DFT results

r2SCAN meta-GGA predicts that rhombohedral B2 Be1 Mg1 O7 Si1 in No. 146 has a volume per atom of 10.7 Å3/atom.

DFT (PBEsol) gives monoclinic Co2 Ir3 W1 in No. 12 (-1.5% [001] uniaxial strain) a lattice parameter a of 8.726 Å, a lattice parameter b of 2.690 Å, a c lattice constant of 7.362 Å, a D<sub>calc</sub> of 18.49 g/cm^3, an average nearest-neighbor distance of 2.603 Å and a shortest Ir–X distance (X in the first shell) of 2.584 Å.

r2SCAN meta-GGA gives cubic Laves phase EuPd<sub>2</sub> a magnetization of 1.41 T and a spin polarisation at the Fermi level of 80 %. Measurements on EuPd2 (Fd-3m) find a net moment of 2.33 μB/atom (by magnetisation measurements, on a single crystal).

r2SCAN meta-GGA gives rhombohedral C1 O3 S3 Sc8 in No. 166 a maximum ρλ over the transport axes of 38.8 ×10⁻¹⁶ Ω m².

r2SCAN+U shifted to the HSE06 gap gives rhombohedral Cl6 Cr1 Li3 in No. 148 an E<sub>onset</sub> (direct absorption, α = 1/μm) of 4.22 eV, a computed blueshift of the absorption onset from the bandgap of 0.09 eV, an E<sub>onset</sub> (direct absorption, α = 10/μm) of 4.37 eV, a direct absorption coefficient at 589 nm of 0.00 per μm and a photovoltaic efficiency limit of a 0.5 μm film from direct optical transitions of 0.0 %.

derived from r2SCAN+rVV10 and from the RPA on formation and cohesion (on r2SCAN's orbitals) gives Cd4TeSe2S in I-42m a negative of the RPA formation enthalpy per unit volume of 3.78 kJ/cm³.

DFT (PBEsol) predicts that cubic F1 Na3 Te1 in No. 221 has a speed of sound (longitudinal, polycrystalline) of 4.144 km/s, an isotropic aggregate V<sub>S</sub> of 2.478 km/s and an elastic Debye temperature θ<sub>D</sub> of 298.7 K.

r2SCAN meta-GGA predicts that triclinic O11 Ru4 Sr4 in No. 1 has a net spin moment of 0.42 Bohr magnetons per atom.

r2SCAN meta-GGA predicts that trigonal Ag1 As1 O6 Pd1 in No. 163 has a shortest As–O bond length of 1.84 Å, a shortest Pd–O bond length of 1.97 Å and a shortest Ag–O bond length of 2.22 Å.

r2SCAN+U and HSE06 predicts that trigonal F6 Ni1 Pt1 in No. 163 has an ω<sub>LO</sub>,max of 644 cm^-1.

PET-MAD-S 1.6+D3(BJ) (machine-learned potential) gives chalcopyrite CdSnSb<sub>2</sub> a minimum optical phonon frequency ω<sub>min</sub> at the Γ point (imaginary modes negative) of 36.13 cm^-1.

r2SCAN+rVV10 gives amorphous SiC<sub>0.406</sub>N<sub>0.156</sub> (ρ = 2.417 g/cm³) (remark: a learned potential made the glass; this method failed its lab check; its conductivities tend to be low) a κ at 300 K in the Allen-Feldman model of 0.800 W/m·K and an α(300 K) of 0.446 mm²/s.

r2SCAN meta-GGA predicts that the (111) surface of RaNbO3 in Pm-3m has an electron work function of 2.91 eV.

r2SCAN meta-GGA gives cubic Co1 Rh1 Sc1 Sn1 in No. 216 a D(E<sub>F</sub>) with spin-orbit interaction of 0.28 per eV per atom.

r2SCAN meta-GGA gives triclinic Cr1 O5 Se1 in No. 2 a Cr 3d orbital occupancy per atom of 4.0, a VBM-referenced center of mass of the occupied Cr 3d partial DOS of -3.53 eV, a Se 4p orbital occupancy per atom of 1.4, a VBM-referenced center of mass of the occupied Se 4p partial DOS of -7.31 eV, an O 2p orbital occupancy per atom of 4.8 and a VBM-referenced center of mass of the occupied O 2p partial DOS of -4.04 eV.

DFT (PBEsol) gives hexagonal indium(III) nitride in No. 187 (remark: doubtful: the cell is unstable against strain in DFT) a stiffness matrix element C11 of 284.9 GPa, a stiffness matrix element C12 of 103.3 GPa, a stiffness matrix element C13 of 36.13 GPa, a stiffness matrix element C33 of 495.3 GPa and a stiffness matrix element C44 of -34.17 GPa.

r2SCAN meta-GGA predicts that the HfPt<sub>3</sub>–AlGaAs<sub>2</sub>(001) interface has an interfacial energy of 0.91 J m⁻².

r2SCAN meta-GGA gives tetragonal Bi1 La3 Sn4 in No. 140 a partial DOS of La 5d states at E<sub>F</sub> per eV and La atom of 0.77, a partial DOS of La 4f states at E<sub>F</sub> per eV and La atom of 0.15, a partial DOS of Sn 5s states at E<sub>F</sub> per eV and Sn atom of 0.052, a partial DOS of Sn 5p states at E<sub>F</sub> per eV and Sn atom of 0.35, a partial DOS of Bi 6s states at E<sub>F</sub> per eV and Bi atom of 0.016 and a partial DOS of Bi 6p states at E<sub>F</sub> per eV and Bi atom of 0.30.

r2SCAN meta-GGA predicts that trigonal As4 Ca3 Cu2 Mg2 in No. 164 has a volume per atom of 21.3 Å3/atom.

r2SCAN meta-GGA predicts that tetragonal Mn1 Ni1 Pd2 in No. 123 has a volume-specific absorption cross-section σ<sub>abs</sub>/V of a small sphere in H₂O (400–700 nm) of 14 μm²/μm³ and a volume-specific absorption cross-section σ<sub>abs</sub>/V of a small sphere in H₂O (700–1350 nm) of 5.9 μm²/μm³.

r2SCAN meta-GGA predicts that tetragonal Cs1 K2 O4 Rh1 in No. 121 has a computed electronic band gap of 1.12 eV.

r2SCAN+rVV10 predicts that Ag2MgGeSe4 in I-4 has a constant-volume specific heat capacity at 298 K of 0.300 J/(g K).

optB86b-vdW gives cubic Re3 Si1 in No. 225 a DOS near E<sub>F</sub> (about ±0.2 eV) of 0.832 states/eV per atom, a mean Fermi velocity ⟨v<sub>F</sub>⟩ of 3.774 10⁵ m/s, a shear modulus (VRH average) of 42.90 GPa, a Young's modulus E in the Hill approximation of 123.2 GPa, a stiffness matrix element C11 of 380.1 GPa and a stiffness matrix element C12 of 292.9 GPa.

PET-OMat-S (machine-learned potential) predicts that VFePt2 in P4/mmm has a volume per atom of 14.0 Å3/atom.